Simulation summary

HfZrNiRh [F-43m]
functional: r²SCAN
R(450 nm): 37 %
R(550 nm): 38 %
R(633 nm): 52 %
R(650 nm): 58 %

In2UI4Cl2 [C2/m]
functional: r2SCAN+rVV10
average Bader volume of In: 34.6 Å3
average Bader volume of U: 20.6 Å3
average Bader volume of I: 46.5 Å3
average Bader volume of Cl: 31.4 Å3

Pd8Cu2Bi [C2/m]
functional: r²SCAN
R(450 nm): 57 %
R(550 nm): 61 %
R(633 nm): 64 %
R(650 nm): 64 %

ScTiB4 [P6/mmm]
functional: r²SCAN
average volume per atom: 9.2 Å³/atom

K5Mo4SbO16 [P-1]
functional: r²SCAN
total magnetic moment per atom: 0.00 μB/atom

Ca2NiRuGe2 [P-4m2]
functional: r²SCAN
interband contribution to ε2 at 0.5 eV: 26
interband contribution to ε2 at 0.75 eV: 21
interband contribution to ε2 at 1 eV: 26
interband contribution to ε2 at 1.25 eV: 22
interband contribution to ε2 at 1.5 eV: 25
interband contribution to ε2 at 2 eV: 14

NaCdAlCl6 [P312]
functional: r2SCAN+rVV10
formation enthalpy: -1.77 eV per atom

melt-quenched amorphous As11Sb10Se79
functional: r2SCAN+rVV10
remark: a learned potential made the glass; this method failed its lab check; its conductivities tend to be low
thermal conductivity (Allen-Feldman, 100 K): 0.125 W/(m·K)
thermal conductivity (Allen-Feldman, 150 K): 0.131 W/(m·K)
thermal conductivity (Allen-Feldman, 200 K): 0.134 W/(m·K)
thermal conductivity (Allen-Feldman, 250 K): 0.135 W/(m·K)
thermal conductivity (Allen-Feldman, 400 K): 0.136 W/(m·K)
thermal conductivity (Allen-Feldman, 500 K): 0.136 W/(m·K)

UB4 [P4/mbm]
functional: HSE
total magnetic moment per atom: 0.47 μB/atom

chalcopyrite ZnGeN2, (001) in-plane biaxial strain of +1%
functional: WC
calculated minimum direct energy gap: 1.534 eV
experimental value: unstrained ZnGeN2 (Pna21): band gap 3.2 eV (powder, diffuse reflectance at room temperature)

ZrTi2InN [P4/mmm]
functional: r²SCAN
average net Bader charge per Zr atom: 1.28 e
average net Bader charge per Ti atom: 1.13 e
average net Bader charge per In atom: -1.49 e
average net Bader charge per N atom: -2.05 e

SrSiN2 [P21/c], (010)-oriented surface, Sr-terminated, with N beneath
functional: r²SCAN
outward relaxation of surface Sr atoms relative to the slab center: -0.19 angstrom

CuO2F6 [P-1], at a pressure of 1 GPa
functional: BEEF-vdW
total magnetic moment per atom: 0.11 μB/atom

Pd2PtB [Imm2]
functional: r²SCAN
electron occupation of the 4d subshell per palladium atom: 9.2
occupied Pd 4d band center relative to the Fermi level: -3.12 eV
electron occupation of the 5d subshell per platinum atom: 8.9
occupied Pt 5d band center relative to the Fermi level: -3.67 eV
electron occupation of the 2p subshell per boron atom: 2.3
occupied B 2p band center relative to the Fermi level: -5.29 eV

In2Ga2N3As [Pm]
functional: HSE12s
calculated VBM–CBM gap: 0.00 eV

Ba2BiPaS6 [C2/m]
functional: r2SCAN shifted to the HSE06 gap + spin-orbit coupling
calculated absorption edge offset above Eg: 0.13 eV
optical absorption edge at 10 μm⁻¹ (direct transitions only): 2.53 eV
direct absorption coefficient at 589 nm: 0.00 per μm
ideal solar cell efficiency for a 0.5 μm thick absorber with direct absorption only: 13.4 %

RbLiH2Cl4 [I422]
functional: GGA-PBEsol
remark: doubtful
harmonic mean of the directional hole effective masses: 1.267 m0

Ba2LaTaO6 [C2/m], Cr on Ta's site, in the growth that favours it most
functional: r2SCAN with HSE06 band edges
charge-state -1 formation energy (EF at the VB maximum): 3.50 eV
charge-state -2 formation energy (EF at the VB maximum): 6.22 eV

Ac2BiScS6 [P21/c]
functional: r2SCAN+rVV10
occupied Ac 5f band center relative to the valence band maximum: -3.19 eV
electron occupation of the 3p subshell per sulfur atom: 4.7
occupied S 3p band center relative to the valence band maximum: -2.08 eV

AuSbO3 [C2/m], substitutional F on the O site (F_{O}), 4i site, fractional coordinates 0.45, 0, 0.68, in equilibrium with the competing phases the host would decompose into
functional: r2SCAN with HSE06 band edges
remark: further charges may be stable; The perfect crystal gains by a distortion that a defect or a carrier set off in another calculation, so it is probably unstable at 0 K, and these numbers are for the undistorted form
formation energy ΔEf with the Fermi level at the center of the bandgap: 1.32 eV

Cs3KLi4O4 [P1]
functional: SevenNet-l3i5 (machine-learned potential)
formation enthalpy: -1.32 eV per atom

Zn(BF4)2 [C2/m]
functional: r2SCAN+rVV10 and r2SCAN
wavenumber of the most intense infrared band: 956 cm^-1
IIR of the strongest band: 1517 km/mol
IR intensity summed over all modes: 4180 km/mol
highest polar longitudinal optical phonon frequency: 1338 cm^-1

B20 CoSi [P213], +1.5% biaxial strain in the (110) plane
functional: GFN1-xTB (tight binding)
E(ε) − E(0): 4.524 meV/atom
average in-plane stress (tensile positive): 4.042 GPa

HgZnSe2 [Pna21], free carriers (electrons)
functional: HSE06 + spin-orbit coupling
thermopower S with 1e+18 carriers/cm³ at room temperature: -181 uV/K
thermopower S with 1e+19 carriers/cm³ at room temperature: -60 uV/K

Nb2PdSe2S4 [C2/m]
functional: r2SCAN+rVV10
R(450 nm): 37 %
R(550 nm): 35 %
R(633 nm): 35 %
R(650 nm): 35 %

Fe2NiB [I-4], under uniaxial strain of +0.5% in the [001] direction
functional: PET-OMat-S (machine-learned potential)
average volume per atom: 9.6 Å³/atom

PdPtAgAu [R3m]
functional: r²SCAN
density of states at the Fermi level: 0.63 per eV per atom

Ti6IrTe2 [P-62m]
functional: r²SCAN
average net Bader charge per Ti atom: 1.07 e
average net Bader charge per Ir atom: -2.82 e
average net Bader charge per Te atom: -1.79 e

Pd2AuSn2 [P3m1]
functional: r²SCAN
Re εr at 633 nm wavelength: -11
dielectric loss factor ε″ at 633 nm wavelength: 23

β-Si3N4, O–vacancy defect pair (O_{N}–V_{N})
functional: r²SCAN
remark: the host may rearrange around O_N–v_N(-3); the host may rearrange around O_N–v_N(-4); O_N–v_N(-4) may not be converged
(4-/3-) thermodynamic transition level above the valence band edge: 4.68 eV

WMo2Se2Te4 [P-6m2], (0001) in-plane biaxial strain of -1.5%
functional: r2SCAN+rVV10
remark: without LO-TO splitting
highest-frequency Γ mode without LO–TO splitting: 299 cm^-1

K2PuOs3O12 [C2]
functional: r²SCAN
density of states at the Fermi level: 0.36 per eV per atom